HSE06 run on rhombohedral Pt2Se3 [R-3m, #166] finished: density of states within about 0.2 eV of the Fermi level = 0.402 states/eV per atom
r2SCAN run on tetragonal SrSeO4 [I41/a, #88], (114) surface finished: surface energy = 0.61 J/m²
PET-MAD-S 1.6 (machine-learned potential) run on C15 LaOs2 [Fd-3m, #227] finished: shear modulus (Hill average) = 26.67 GPa, Young's modulus (Hill average) = 75.41 GPa, elastic constant C11 = 178.5 GPa, elastic constant C12 = 129.6 GPa, elastic constant C44 = 28.27 GPa, Poisson's ratio (Hill average) = 0.414
r2SCAN run on SrRhP [P213] finished: formation energy = -1.16 eV per atom
r2SCAN+rVV10 run on Im-3m Ta(110) on P63/mmc Li3P(0001) (remark: this method failed a lab check: work of separation) finished: work of separation = 1.33 J/m²
r2SCAN run on tetragonal PrCuSb2 [P4/nmm, #129], (001) surface, outermost layer half a layer of Sb, subsurface Pr finished: work function = 4.87 eV
r2SCAN with spin–orbit coupling run on hexagonal LiTbGe [P-62m, #189] (remark: The undoped crystal's own electrons and holes change the coefficient by 10 μV/K or more up to 10²⁰ per cm³ at 300 K, up to 10²⁰ at 600 K and up to 10²¹ at 900 K, and the second set's often at heavier doping and lower temperature too. Those values, of which some even have their sign reversed, hang on the overlap, and on giving electrons and holes the same relaxation time. r2SCAN can close a real gap. In the DFT code and without spin-orbit coupling, HSE06 gives these bands no gap) finished: undoped Seebeck coefficient (300 K) = -45 μV/K, undoped Seebeck coefficient (600 K) = -38 μV/K, undoped Seebeck coefficient (900 K) = -28 μV/K
SevenNet-l3i5 (machine-learned potential) run on SnSi3 [P3m1], on the lattice of GeSi3 finished: lowest optical phonon at the zone centre (negative if imaginary) = 30.18 cm⁻¹
r2SCAN run on tetragonal ordered Ba0.5Ca0.5Mg [P4/mmm, #123] finished: volume = 36.4 Å³ per atom
r2SCAN run on tetragonal NaAgCdGeSe4 [I-4, #82], +1% uniaxial strain along [100], other dimensions held finished: lowest optical phonon at the zone centre (negative if imaginary) = 30.27 cm⁻¹
r2SCAN+rVV10 run on cubic KCl(100)/kesterite-type Cu2ZnGeTe4(001) interface finished: work of separation = 0.328 J/m², shortest distance across = 2.36 Å, interface dipole = -1.38 eV
r2SCAN run on ScFe2BC [Cmcm] finished: volume = 10.7 Å³ per atom
r2SCAN run on cubic GeV4S8 finished: calculated least direct gap = 0.22 eV [measured: band gap = 0.3 eV (single crystal, dc resistivity)]
PBEsol run on TiPtSi [F-43m], +1% biaxial strain in the (001) plane, other dimensions held finished: energy relative to the unstrained cell = 3.711 meV/atom, mean in-plane stress, positive in tension = 3.752 GPa
r2SCAN with independent particles and HSE06's gap, at long wavelengths run on trigonal Ba3MnTa2O9 [P-3m1, #164] finished: long-wave birefringence by independent particles = 0.014, long-wave refractive index by independent particles = 2.03
r2SCAN+rVV10 run on monoclinic Y4O3(O2)3 [P2/m, #10], (001) surface finished: surface energy = 0.59 J/m²